First-principles data

formula	space group	case	method	remark	result	experiment
LaCoBN	P4/nmm	-	DFT (r2SCAN)	-	magnetic moment per atom 0.00 μB/atom	-
bixbyite In2O3	Ia-3	Al on In's site next to Mg on In's site	hybrid DFT (HSE06)	-	net spin magnetic moment ms at defect charge 0 1 μB; net spin magnetic moment ms at defect charge -1 0 μB	-
Li3K2I5	C2/m	-	MACE-MPA-0 (machine-learned potential)	-	average volume per atom 36.1 Å³ per atom	-
NiPS	Pbcn	-	r2SCAN+rVV10 shifted to the HSE06 gap	-	RI at 589 nm (along a) 3.49; b-axis refractive index at 589 nm 3.97; refractive index n in the crystallographic c direction at λ = 589 nm 3.93	-
AgLa2Si3	Imm2	-	DFT (r2SCAN)	-	Vzz at the Ag nucleus 11.7 ×10²¹ V/m²; electric field gradient asymmetry η at the silver nucleus 0.16	-
ThCe2Ca3P6	C2/m	-	r2SCAN+rVV10	-	energy above the convex hull 1 meV per atom; cohesive energy (E_coh) 5.13 eV per atom; density 4.57 g/cm^3; formation enthalpy with spin-orbit coupling -1.554 eV per atom	-
CuLu3O6	P-1	-	r2SCAN+D4	-	lowest Γ-point phonon frequency excluding acoustic modes (imaginary reported as negative) 82.70 cm^-1	-
SrMg3GeN4	I41/a	-	DFT (r2SCAN)	-	elastic shear modulus 72.9 GPa; elastic modulus 182 GPa; negative ratio of transverse to axial strain 0.25; density 4.09 g/cm^3; bulk modulus 121 GPa; universal elastic anisotropy index 0.10	-
film of trigonal TiTe2(0001) on orthorhombic ScAlN2(010) [wurtzite (10-10)]	-	-	r2SCAN+rVV10	-	shortest distance across the interface 3.10 angstrom; interface dipole 1.38 eV	-
ZrAs2Te	Pm	-	hybrid DFT (HSE06)	-	computed smallest valence-to-conduction band separation at the same k-point 0.66 eV; computed band-gap energy (incl. SOC) 0.16 eV; computed spin-orbit-corrected direct band-gap energy 0.62 eV	-
InSnSe	R-3m	-	optPBE-vdW	-	average volume per atom 33.8 Å³ per atom	-
AgCuCdSnSe4	I-4	Cu vacancy, in the growth that favours it most	r2SCAN+rVV10 with HSE06 band edges	-	midgap formation energy 0.37 eV	-
AlIn4N5	I-4m2	(100) slab, 6.9 Å thick	HSE12	doubtful: the cells may differ in a second way, such as a distortion that only some of them made, so their differences needn't come from the stated change	computed Eg (direct) 1.747 eV	-
Mo16Nb2C9	C2	intermediate defect pair	hybrid DFT (HSE06)	doubtful: it includes the strain energy of another functional's geometry	pair interaction energy (negative = attractive) -0.026 eV	-
Cm(BF4)3	P63/m	-	hybrid DFT (HSE06)	-	computed band gap 7.97 eV	-
BiPd2Sr	Pmmn	-	r2SCAN+rVV10	-	Fermi-level DOS including spin-orbit effects 0.52 per eV per atom	-
MoNb2TaS8	Pmm2	+1% [100] uniaxial strain, lateral dimensions fixed	TM	-	N(E) within ~0.4 eV of EF 0.572 states/eV per atom	-
Pt2ZrAl	Pnma	-	DFT (r2SCAN)	-	ratio of absorption cross-section to particle volume for a small sphere suspended in water at wavelengths of 400 to 700 nm 12 μm²/μm³; ratio of absorption cross-section to particle volume for a small sphere suspended in water at wavelengths of 700 to 1350 nm 4.4 μm²/μm³	-
TiGaRb2Cl6	C2/m	-	r2SCAN+U+rVV10	-	energy above the convex hull 68 meV per atom; density 2.96 g/cm^3	-
WGdSr2O6	C2/m	-	r2SCAN+U	-	Vzz at the Sr nucleus -3.77 ×10²¹ V/m²; electric field gradient asymmetry η at the strontium nucleus 0.23; absolute value of the nuclear quadrupole coupling constant of strontium 27.8 MHz; highest-frequency Sr NQR line 4.61 MHz; Vzz at the Gd nucleus -8.98 ×10²¹ V/m²; electric field gradient asymmetry η at the gadolinium nucleus 0.97	-
pyrite iron disulphide	-	-	DFT (PBE)	-	magnetic moment per atom 0.00 μB/atom	-
Ba(PF6)F	P-1	electrons	r2SCAN + SOC	-	S at carrier concentration 1e+18 cm⁻³ and T = 300 K -433 μV/K; S at carrier concentration 1e+19 cm⁻³ and T = 300 K -240 μV/K; S at carrier concentration 1e+20 cm⁻³ and T = 300 K -84 μV/K	-
thallium tantalum selenide	I-43m	electrons in the conduction band	HSE06 + SOC	-	(S²σ/τ)_max at T = 300 K subject to abs(S) ≥ 100 μV/K 5.6 ×10¹⁰ W/(m K² s)	-
monoclinic aluminium niobate	-	-1% equibiaxial strain in (001)	DFT (r2SCAN)	-	static dielectric constant κ 11.8	unstrained AlNbO4 (C2/m): static permittivity 12 (ceramic, at microwave frequency)
amorphous In20Ge17Te63	-	-	r2SCAN+rVV10	a learned potential made the glass	density 5.65 g/cm^3	-
Zn4CdSe5	P3m1	-	hybrid DFT (HSE06)	-	computed smallest valence-to-conduction band separation at the same k-point 1.84 eV; computed band-gap energy (incl. SOC) 1.70 eV; computed spin-orbit-corrected direct band-gap energy 1.70 eV	Cd0.2Zn0.8Se (alloy, zincblende, F-43m): band gap 2.37 eV (film, 300 K, spectroscopic ellipsometry)
LuCuSi	P63/mmc	-	SOGGA	-	average volume per atom 16.8 Å³ per atom	volume 17.33 Å³/atom (diffraction)
film of cubic Cs2PtCl6(100) on orthorhombic InPO4(011)	-	-	r2SCAN+rVV10	-	work of separation 0.19 J/m2; shortest distance across the interface 2.54 angstrom; interface dipole -1.12 eV	-
ScCoSm2O6	P21/c	magnesium substitutional on scandium	r2SCAN with HSE06 band edges	further charges may be stable	FWHM at 300 K of the luminescence from electron capture by a centre of charge 0 0.52 eV	-
Zn2HgMgTe4	I-4	-	r2SCAN+SOC	-	computed band gap 1.07 eV	-
AlZn2CuTe4	I-42m	lead substitutional on aluminum, site fraction 1/5	hybrid DFT (HSE06)	-	substitutional energy 1.74 eV	-
Ba2Sn2Sb2P	C2/m	-	r2SCAN+rVV10	-	ε″ (interband, 3 eV) 17; ε″ (interband, 5 eV) 7.1	-